| crystal | space group | case | method | result | lab value |
|---|---|---|---|---|---|
| AuMg3 | I4/mmm | - | PBEsol | density 6.02 g/cc; N(E_F) 0.27 per eV per atom | - |
| Ba2HOI | Cmme | - | r2SCAN+rVV10 | mean atomic volume 28 Å^3/atom | - |
| AuNa2Sb | Cmcm | - | r2SCAN | mean atomic volume 26 Å^3/atom | volume = 25.62 Å³/atom (diffraction) |
| AuBa | Fm-3m | - | isotropic Eliashberg theory in PBEsol | T_c (isotropic Migdal–Eliashberg) 0.0 K | - |
| Ti2Mg2C | P-3m1 | - | phonons alone in PBEsol, at 300 K | electron mean free path at 300 K 11.3 nm | - |
| ordered K0.5Li0.5AlSb | P-6m2 | - | HSE06 | calculated E_g 0.6 eV | - |
| Al4Ho | Imma | - | PBE | mean atomic volume 19 Å^3/atom | - |
| Sn2BF7 | Cm | - | the learned potential PET-MAD, at its own relaxed structure and not DFT's | equilibrium volume predicted by a machine-learned interatomic potential 16.49 Å^3/atom; ML-potential energy of formation for structures optimised with the same potential -2.700 eV atom⁻¹; ΔE_MLIP vs. competing phases (all phases MLIP-relaxed) 13 meV atom⁻¹ | Sn2BF7 (P21/c): volume = 16.80 Å³/atom (diffraction) |
| ternary skutterudite Rh2Ge3S3 | R-3 | - | an independent-particle absorption spectrum (r2SCAN, shifted to HSE06's gap) | ion-clamped dielectric constant within the independent-particle approximation (IPA) 12.72; static birefringence Δn (IPA) 0.028; zero-frequency IPA refractive index n(0) 3.57; spread in the absorption edge across light polarizations 0.09 eV; calculated absorption onset relative to the band gap 0.29 eV | - |
| hexagonal boron nitride | - | -3% strain along [1-100], no Poisson relaxation | GW (G0W0 from PBE) | calculated E_g 5.3 eV | unstrained BN (hexagonal, P63/mmc): band gap = 6.4 eV (approximate) |
| niobium(IV) pyrophosphate | P21 | - | r2SCAN | calculated E_g 0.5 eV | - |
| Na3BN2 | P42/mnm | - | r2SCAN | density 2.17 g/cc; energy above the lowest-energy combination of other phases 26 meV atom⁻¹; cohesive energy per atom 3.79 eV atom⁻¹ | Na3BN2 (monoclinic, P21/c): density = 2.1 g/cm³ |
| Rb4ICl3 | Pm-3m | - | PET-OMAD-S (machine-learned potential) | arithmetic mean of the Voigt and Reuss shear moduli 7.36 GPa; aggregate Young's modulus Y (VRH) 18.80 GPa; highest Gamma-point phonon wavenumber of the calculated cell 125.9 cm-1; mixing enthalpy with respect to Fm-3m RbCl and Fm-3m RbI 39.10 meV atom⁻¹; ν_VRH 0.277; polycrystalline longitudinal elastic wave velocity v_l 2.799 km/s | - |
| BiLiSb2 | P4/mmm | - | r2SCAN+rVV10 | density 7.23 g/cc; energy above the lowest-energy combination of other phases 76 meV atom⁻¹; cohesive energy per atom 2.62 eV atom⁻¹; N(E_F) 0.41 per eV per atom | - |
| BaCl2 | - | (110) film, about 10 Å thick | HSE06@PBE | electron affinity (EA) 1.2 eV | - |
| L12 ScPd3 | Pm-3m | - | r2SCAN | density 9.64 g/cc; cohesive energy per atom 4.95 eV atom⁻¹; N(E_F) 0.59 per eV per atom | - |
| YPt2Si2 | I4/mmm | - | r2SCAN | formation enthalpy -1.1 eV atom⁻¹ | - |
| L11 CuPt | R-3m | +2% equibiaxial strain in (0001) | PBEsol | average electron speed at the Fermi level 6.734 10⁵ m/s; isotropically averaged Drude plasma energy 6.672 eV; bare in-plane plasma frequency ω_p,ab 7.492 eV; intraband plasma energy for polarisation parallel to the c axis 4.616 eV; ρ × λ (directional average) 8.597 10⁻¹⁶ Ω m²; ρλ figure of merit for basal-plane transport 6.852 10⁻¹⁶ Ω m² | - |
| cesium hexafluorozirconate | P-3m1 | - | PBEsol | centroid of the occupied Cs p-projected density of states -3.81 eV | - |
| ordered Ga0.5Al0.5N | P4/mmm | -2.4% equibiaxial strain in (001) | PBEsol+D3 | strain energy per atom 16.13 meV atom⁻¹; mean in-plane stress σ_∥ (positive = tensile) -12.83 GPa | - |
| PSCl | Ama2 | - | r2SCAN+D4 | interchain E_b 81 meV/Å | - |
| Cd2CaP2 | P-3m1 | at the lattice parameters of CaZn2P2 | PBEsol | calculated E_g (direct) 0.982 eV | - |
| KTlSe2H2 | I4/m | - | r2SCAN | formation enthalpy -0.5 eV atom⁻¹ | - |
| φ-AgIn2 | I4/mcm | +1% biaxial strain in the (001) plane | r2SCAN | calculated E_g 0.0 eV | unstrained AgIn2 (C16, I4/mcm): band gap = 0 eV (a metal, no gap) |